Compound & Space group & Case & Theory & Remark & Result & experimental value \\
\hline
NH$_4$MgBr$_3$ & P6$_3$ & - & r²SCAN+rVV10 & - & electron mass (in the ab plane) 0.33 m_e; electron mass (along c) 0.34 m_e & - \\
amorphous Zr70Ti30 oxide & - & - & r²SCAN+rVV10 & a learned potential made the glass & Cahill-Pohl minimum thermal conductivity at 300 K 1.1 W/(m K); Cahill-Pohl minimum thermal conductivity at high temperature 1.4 W/(m K); longitudinal speed of sound 6.37 km/s; transverse speed of sound 3.27 km/s & - \\
kesterite Cu$_2$ZnSnS$_4$ & - & under an applied pressure of 16 GPa & HSE06 & - & volume 17.3 Å³ per atom & Cu2ZnSnS4 (I-4) at ambient pressure: volume 20.02 Å³/atom (293 K, diffraction) \\
ordered Pd$_2$In$_{0.5}$Ga$_{0.5}$Al$_2$ & C2/m & -3% strain applied along the [001] axis & CHGNet 0.3.0 (machine-learned potential) & without LO-TO splitting & highest zone-center phonon frequency 258 cm⁻¹ & - \\
BaAu$_6$Ga & R-3m & - & r²SCAN & - & mean Bader basin volume (Ba) 25.6 Å³; mean Bader basin volume (Au) 23.7 Å³; mean Bader basin volume (Ga) 13.0 Å³ & - \\
YScSi$_2$O$_7$ & C2 & - & r²SCAN & - & largest Pockels coefficient 1.42 pm/V; largest n3r 7.87 pm/V; largest n3r over the permittivity along the field 0.83 pm/V & - \\
CsCu$_2$F$_4$ & I4$_1$/a & - & r²SCAN & - & site moments (Cu) 0.41 μB; site moments (F) 0.05 μB & - \\
GdNiAl2 & Cmcm & - & r²SCAN, Reuss's bound at 300 K & - & Reuss bulk modulus at 300 K by r2SCAN 86.4 GPa & - \\
Tc$_4$C (10-17) surface & R-3m & - & r²SCAN & - & surface energy 2.61 J/m² & - \\
amorphous Sb$_{59}$Te$_{23}$Se$_{18}$ & - & - & r²SCAN+rVV10 & a learned potential made the glass; this method failed its lab check; its conductivities tend to be low & Allen-Feldman thermal conductivity at 300 K 0.164 W/(m K); thermal diffusivity at 300 K 0.132 mm²/s & - \\
YAgSe$_2$ & P-42$_1$m & - & r²SCAN & signs depend on the cell's orientation & ions' part of the Pockels coefficient (r41) -0.38 pm/V; ions' part of the Pockels coefficient (r63) -0.26 pm/V & - \\
CaMnTi(PO$_4$)$_3$ & Cc & - & r²SCAN+U & - & density 3.09 g/cm³ & - \\